Q: What does DFT (PBEsol) give for the (110) surface plane of tetragonal VNiGa (I4mm, no. 107) (11.3 Å thick film)?
A: The density of states within about 0.2 eV of the Fermi level is 0.903 states/eV per atom.

Q: What does TASK give for CsCl-type rhodium aluminide (biaxial ε_∥ = -2%, (110) plane)?
A: The density of states within about 0.2 eV of the Fermi level is 0.259 states/eV per atom and the mean Fermi velocity is 6.125 10⁵ m/s.

Task: estimate the vdW-DF-C09 result for tetragonal Sc5RhZn4 (P4/mmm, no. 123).
Answer: density of states within about 0.2 eV of the Fermi level 0.840 states/eV per atom

Task: estimate the rMS-RPBEl result for Ti3InO (Cmcm).
Answer: density of states within about 0.2 eV of the Fermi level 0.578 states/eV per atom

Q: What does HISS+SOC give for tetragonal W3Al2 (P4/mbm, no. 127)?
A: The density of states within about 0.2 eV of the Fermi level is 0.512 states/eV per atom.

Q: What does DFT (PBEsol) give for rhombohedral Ti2InN (R3m, no. 160) (biaxial ε_∥ = -1.5%, (11-20) plane)?
A: The density of states within about 0.2 eV of the Fermi level is 0.572 states/eV per atom, the mean Fermi velocity is 2.670 10⁵ m/s, the energy relative to the unstrained cell is 6.360 meV/atom and the mean in-plane stress, positive in tension is -4.826 GPa.

Task: estimate the WC result for rhombohedral elemental bismuth (+1.5% strain along [11-20], no Poisson relaxation) (remark: doubtful: the k-mesh, or the interpolation on it, may be too coarse).
Answer: density of states within about 0.2 eV of the Fermi level 0.124 states/eV per atom

Task: estimate the rSCAN result for cubic CaIn (Pm-3m, no. 221).
Answer: density of states within about 0.2 eV of the Fermi level 0.449 states/eV per atom and mean Fermi velocity 9.584 10⁵ m/s

Q: What does GAM give for a (110) film of PtAg3Zn4 (about 8 Å thick)?
A: The density of states within about 0.2 eV of the Fermi level is 0.354 states/eV per atom.

Q: What does MN15-L give for NbMoCuAl3 (R3m)?
A: The density of states within about 0.2 eV of the Fermi level is 0.305 states/eV per atom.

Task: estimate the r2SCAN meta-GGA result for Cu3Au-type Pt3In (+1.6% biaxial strain in (111), no Poisson relaxation).
Answer: density of states within about 0.2 eV of the Fermi level 0.747 states/eV per atom, mean Fermi velocity 4.068 10⁵ m/s, energy relative to the unstrained cell 12.04 meV/atom and mean in-plane stress, positive in tension 7.048 GPa

Q: What does DFT (PBEsol) give for Hf3Ti2In3 (Immm) (+3.6% shear strain between [001] and [100])?
A: The density of states within about 0.2 eV of the Fermi level is 0.814 states/eV per atom, the energy relative to the unstrained cell is 6.099 meV/atom and the shear stress is 2.730 GPa.

Q: What does DFT (PBEsol) give for tetragonal dicobalt boride (Co2B) (I4/mcm, no. 140) (biaxial ε_∥ = -0.8%, (001) plane)?
A: The density of states within about 0.2 eV of the Fermi level is 0.995 states/eV per atom, the spin polarisation near the Fermi level is -48.53 %, the largest spin moment on one atom is 0.958 μB, the energy relative to the unstrained cell is 1.522 meV/atom and the mean in-plane stress, positive in tension is -4.015 GPa.
Experimentally, unstrained Co2B (tetragonal CuAl2-type, I4/mcm) has an ordered moment of 0.8 μB (for Co).

Q: What does mBEEF give for orthorhombic CuIn3Sb3 (Fmm2, no. 42)?
A: The density of states within about 0.2 eV of the Fermi level is 0.483 states/eV per atom.

Task: estimate the DFT (PBEsol) result for orthorhombic Mg2Ni2Al (Immm, no. 71) (+4.5% shear deformation between [001] and [100]).
Answer: density of states within about 0.2 eV of the Fermi level 0.441 states/eV per atom, energy relative to the unstrained cell 4.602 meV/atom and shear stress 2.160 GPa

Task: estimate the DFT-LDA result for tetragonal NiIrCu6 (P4/mmm, no. 123) (biaxial ε_∥ = -1%, (001) plane).
Answer: density of states within about 0.2 eV of the Fermi level 0.744 states/eV per atom